{"formula": "ZnC6N10H4S2 (C2/c, Z = 4, 173 K, diffraction)", "source": "measured", "volume of the unit cell": "1197 Å³, or 13.01 Å³ per atom"}
{"formula": "Sr3B2O6 (R-3c, hexagonal axes, 66 atoms per cell, diffraction)", "source": "measured", "volume of the unit cell": "889.9 Å³, or 13.48 Å³ per atom"}
{"formula": "CsDy2Cu3S5 (Cmcm, 44 atoms per cell, diffraction)", "source": "measured", "volume of the unit cell": "948.1 Å³, or 21.55 Å³ per atom"}
{"formula": "LaAlO3 (E2_1 (perovskite type), Pm-3m, Z = 1)", "source": "measured", "volume of the unit cell": "54.44 Å³, or 10.89 Å³ per atom"}